r2SCAN meta-GGA run on La6CoRh (#148) finished: maximum ρλ over the transport axes = 25.3 ×10⁻¹⁶ Ω m²
r2SCAN meta-GGA run on FeGa (P6/mmm) finished: cell volume per atom = 14.8 Å^3/atom [measured: FeGa (R-3m): volume 13.33 Å³/atom (diffraction)]
r2SCAN meta-GGA run on Ca2TiPt7P3 (#119) finished: K_0 = 166 GPa
r2SCAN meta-GGA run on GdLu7O12 (#24), at 600 K finished: lattice component of thermal conductivity (κ_l) = 5.8 W m⁻¹ K⁻¹, κ_L (isotopically pure) = 5.8 W m⁻¹ K⁻¹, lattice thermal conductivity at a crystallite size of 100 nm = 3.7 W m⁻¹ K⁻¹, lattice thermal diffusivity (D_lat) = 2.1 mm²/s, C_V/V = 2.77 MJ/(m³ K), C_v-weighted anharmonic phonon linewidth as % of frequency = 3.0